Formula  Space group  System  Method  Remark  Magnetization M [Bohr magnetons per atom]  measured
YCoC  Cmcm  -  r²SCAN  -  0.4  -
Ca2CdAs2  Cmc21  -  HSE06+D3  -  0.0  -
Ti2Te3  P-31c  -  r²SCAN+rVV10  -  0.2  -
La2TiPd3As4  P-4m2  -  r²SCAN  -  0.1  -
Li3CuAl2O6  C2/m  -  r²SCAN  -  0.0  -
Sr3SnN  Pm-3m  -  r²SCAN+rVV10  -  0.1  -
MgHgZn2S4  I-4  -  r²SCANh  -  0.0  -
V3N2  R-3c  -  r²SCAN  -  0.0  -
HfMn4Zn  F-43m  -  r²SCAN  -  0.0  -
OsBrCl4  P-1  -  r²SCAN+rVV10  -  0.0  -
SrCa2IrO6  P21/c  -  r²SCAN  -  0.0  -
Sc3CoIn2  P4/mmm  -  PBEsol  -  0.1  -
MnSb2O6  P321  -  r²SCAN+U  the magnetic order is undecided  0.2  saturation moment per atom 0.5444 μB (trigonal chiral layered, powder, in a saturating field, 2.4 K, pulsed-field magnetisation)
Sr5Ca4  I4/mmm  -  r²SCAN  -  0.1  -
Zr3Pt4Sb4  P-43m  -  r²SCAN  -  0.0  -
KMgAs  P4/nmm  -  r²SCAN+rVV10  -  0.0  -
Ti3PtP2  Pmn21  -  r²SCAN+rVV10  -  0.0  -
RbLiMg5Zn2Te8  Cm  -  HSEsol  -  0.0  -
FeAl  Imma  -  TPSS  -  1.0  -
TiCoCuNi  F-43m  in the TiCoCuAl lattice  r²SCAN+SOC  doubtful  0.3  -
Cu3SnO4  C2/m  -  r²SCAN+U  -  0.0  -
TaCo5  Cmmm  -  r²SCAN  -  1.1  -
NaAmNb4O12  I4/mmm  -  r²SCAN  -  0.3  -
TeO2  Pbcn  -  r²SCAN+D4  -  0.0  -